- tetragonal Ga$_3$Rh$_4$MgLa$_2$ (space group P-4m2, #115): r2SCAN number of 5d electrons per lanthanum atom in filled states 2.0, occupied La 5d band center relative to the Fermi level -2.64 eV, number of 4f electrons per lanthanum atom in filled states 0.2, occupied La 4f band center relative to the Fermi level -1.84 eV, number of 4d electrons per rhodium atom in filled states 8.5, occupied Rh 4d band center relative to the Fermi level -2.38 eV
- Y2FeZnC (space group P4/mmm), +1.2% uniaxial strain along [110]: vdW-DF3-opt1 D(E) averaged from about 0.2 eV below to about 0.2 eV above E$_F$ 0.418 states/eV per atom, ΔE vs. the undeformed cell 0.735 meV per atom, σ (uniaxial, tension positive) 1.305 GPa
- LaSeF (space group Pnma): r2SCAN electronic band gap at the r2SCAN level without SOC 3.37 eV [measured: LaSeF (P4/nmm): band gap = 2.3 eV (powder, diffuse reflectance)]
- tetragonal YScAs$_2$O$_8$ (space group I-4m2, #119), 300 K: r2SCAN lattice thermal conductivity along the a axis within a single 100 nm grain 4.7 W/mK, single-grain lattice thermal conductivity κ$_l$ (b axis, 100 nm grain) 4.7 W/mK, intragranular κ$_{lat}$ along the c axis (grain size 100 nm) 6.0 W/mK
- film of P6$_3$mc cadmium selenide (10-10) on R-3m SrNiF$_6$(10-10): r²SCAN+rVV10 ideal work of separation 0.48 J m-2, minimum atom–atom distance between film and substrate 2.34 Å, interfacial dipole shift -1.50 eV
- chalcopyrite GaAgTe$_2$, +1% (001) biaxial strain: MS-PBEl hole eff. mass (directional harmonic avg.) 0.118 m_e
- tetragonal NbGaSr$_2$O$_6$ (space group I4/m, #87): r2SCAN vibrational Helmholtz free energy at 50 K 59 meV per atom, vibrational Helmholtz free energy at 100 K 58 meV per atom, vibrational Helmholtz free energy at 200 K 47 meV per atom, vibrational Helmholtz free energy at 298 K 28 meV per atom, vibrational Helmholtz free energy at 600 K -67 meV per atom, vibrational Helmholtz free energy at 1000 K -249 meV per atom
- rhombohedral Al$_3$Ag$_4$La (space group R-3m, #166): HSE06 (remark: doubtful: it includes the strain energy of another functional's geometry) formation enthalpy -0.21 eV atom⁻¹
- TiOBr (space group Pmmn), at 300 K: r²SCAN+U+rVV10 phonon thermal conductivity 9.1 W/mK, κ$_L$ (isotopically pure) 9.2 W/mK, phonon thermal conductivity κ$_{ph}$ in grains of size 100 nm 6.5 W/mK, lattice thermal diffusivity (D$_{lat}$) 4.9 mm²/s, volumetric specific heat at constant volume 1.86 MJ/(m³ K), heat-capacity-weighted anharmonic phonon linewidth as a percentage of frequency 1.8
- tetragonal Al$_2$CoFe (space group I4/mmm, #139): r2SCAN V$_{zz}$(Fe) -4.28 ×10²¹ V/m², EFG asymmetry parameter η at the Fe site 0.00, V$_{zz}$(Co) 2.98 ×10²¹ V/m², EFG asymmetry parameter η at the Co site 0.00, Co quadrupolar coupling constant C$_Q$ (absolute value) 30.3 MHz, frequency of the uppermost Co NQR line 6.48 MHz
- monoclinic Ag$_3$FeAs$_2$O$_8$ (space group C2/m, #12): r²SCAN+U E$_{hull}$ 6 meV per atom, density 6.08 g/cc
- rhombohedral Al$_4$CdAs$_4$Se (space group R3m, #160): PET-OMat-S (machine-learned potential) lowest optical-branch frequency at the BZ center (negative for an imaginary mode) 36.12 cm⁻¹, lattice thermal conductivity (κ$_{xx}$ + κ$_{yy}$ + κ$_{zz}$)/3 at 300 K 13.34 W/mK, lattice thermal conductivity perpendicular to the c axis at 300 K 17.58 W/mK, κ$_{ph}$ ∥ c at 300 K 4.850 W/mK, lattice thermal conductivity (κ$_{xx}$ + κ$_{yy}$ + κ$_{zz}$)/3 at 300 K with one isotope per element 13.44 W/mK
- Pa2Br8F (space group Immm): r²SCAN+rVV10 net magnetic moment μ 0.00 μB/atom
- MnAsO4 (space group Pnc2): r²SCAN+U separation of the two highest valence bands in the VBM spin channel 0.12 eV
- orthorhombic Cs$_2$HPO$_3$ (space group Pnma, #62): r2SCAN m$_h$* (∥ b) 6.6 m_e, hole effective mass along the c axis 11 m_e
- rhombohedral WTi$_4$C$_5$ (space group R-3m, #166): r2SCAN formation enthalpy -0.80 eV atom⁻¹
- amorphous Pb50Te50 oxide: r²SCAN+rVV10 (remark: a learned potential made the glass; this method failed its lab check; its conductivities tend to be low) κ$_{AF}$ at 600 K 0.405 W/mK
- Ta2NbO7F (space group Cmmm): r2SCAN number of 5d electrons per tantalum atom in filled states 2.2, centroid of the occupied Ta 5d PDOS (E$_{VBM}$ = 0) -4.17 eV, number of 4d electrons per niobium atom in filled states 2.4, centroid of the occupied Nb 4d PDOS (E$_{VBM}$ = 0) -4.13 eV, number of 2p electrons per oxygen atom in filled states 4.9, centroid of the occupied O 2p PDOS (E$_{VBM}$ = 0) -2.69 eV
- orthorhombic Al$_5$AuPtSr (space group Imm2, #44): r2SCAN unscreened plasma frequency 5.08 eV, RMS Fermi velocity 8.87 ×10⁵ m/s, ρλ 17.7 ×10⁻¹⁶ Ω m², min. plasma freq. 4.82 eV, largest principal plasma frequency 5.50 eV, ρλ along the most favorable axis 15.2 ×10⁻¹⁶ Ω m²
- tetragonal Mo$_4$TbNa$_5$O$_{16}$ (space group I4$_1$/a, #88): r2SCAN (remark: without LO-TO splitting) highest phonon wavenumber at q = 0 (without LO–TO splitting) 935 cm⁻¹
- tetragonal RhMoV$_2$ (space group P4/mmm, #123): r2SCAN ρλ figure of merit along the worst transport axis 10.0 ×10⁻¹⁶ Ω m², spin polarization of the current 16 %
- LiNbOsPb (space group F-43m): MS2 CBM effective mass 0.44 m_e
- monoclinic FeI$_2$ (space group C2/m, #12): r²SCAN+U+rVV10 E$_{hull}$ 0.0 meV per atom, density 5.30 g/cc, SOC-corrected formation energy -0.414 eV atom⁻¹ [measured: FeI2 (P-3m1): density = 5.31 g/cm³ (given as specific gravity), formation enthalpy = -113 kJ/mol (298 K)]
- cubic AlCo$_2$Mn (space group Fm-3m, #225): MGGAC net magnetic moment μ 1.03 μB/atom [measured: saturation moment per atom = 0.99 μB (polycrystal, 5 K, SQUID magnetometry)]
- trigonal IrTlTe$_2$ (space group P-3m1, #164): HISS elastic modulus C$_{33}$ 74.35 GPa, elastic modulus C$_{44}$ 23.20 GPa, VRH Poisson's ratio 0.289, v$_L$ (polycrystal) 3.154 km/s, S-wave velocity of the polycrystalline material 1.718 km/s, θ$_D$ from the mean sound velocity 189.1 K
- rhombohedral Al$_8$Fe$_9$Sc$_2$ (space group R-3m, #166): r2SCAN smallest iron–iron separation d$_{min}$ 2.45 Å, NN Fe–Al separation 2.50 Å, NN Sc–Al separation 2.95 Å
- tetragonal Al$_4$GeSiTe$_2$ (space group I-42m, #121), wavelength: 193: HSE06 with independent particles optical absorption coefficient at 193 nm (HSE06 bands) 161.62 per μm, ion-clamped IPA dielectric constant computed on HSE06 bands 9.17
- hexagonal MoLu$_6$Sb$_2$ (space group P-62m, #189): r²SCAN+rVV10 mean Bader atomic volume of lutetium 18.5 Å^3, mean Bader atomic volume of molybdenum 40.0 Å^3, mean Bader atomic volume of antimony 39.0 Å^3
- cubic In$_4$Pt$_4$Co$_4$Zr$_3$Hf (space group P-43m, #215): MACE-MPA-0 (machine-learned potential) atomic volume 17.0 Å³/atom
- Y2PtGe (space group P21/m): r2SCAN number of 4d electrons per yttrium atom in filled states 1.9, occupied Y 4d band center relative to the Fermi level -2.50 eV, number of 5d electrons per platinum atom in filled states 9.0, occupied Pt 5d band center relative to the Fermi level -3.60 eV, number of 4s electrons per germanium atom in filled states 1.4, occupied Ge 4s band center relative to the Fermi level -8.56 eV
- Rh3Ga (space group Pmmn): r2SCAN unscreened Drude plasma energy 3.35 eV, smallest principal Drude plasma energy ħω_p 2.66 eV, lowest plasmon energy ħω_pl 21.96 eV, plasmonic quality factor −ε$_1$/ε$_2$ at 633 nm 0.32, absorptance averaged over the solar spectrum in the opaque limit 32 %, T$_{lum}$ (film thickness 10 nm) 15 %
- anatase TiO$_2$ (space group I4$_1$/amd, #141), F$_{O}$–V$_{Ti}$ pair: HSE06 (remark: the host may rearrange around F_O–v_Ti(+1); the host may rearrange around v_Ti(0)) E$_b$ (energy released on pairing) for F$_{O}^{+1}$ + V$_{Ti}^{0}$ ⇌ (F$_{O}$-V$_{Ti}$)$^{+1}$ 0.53 eV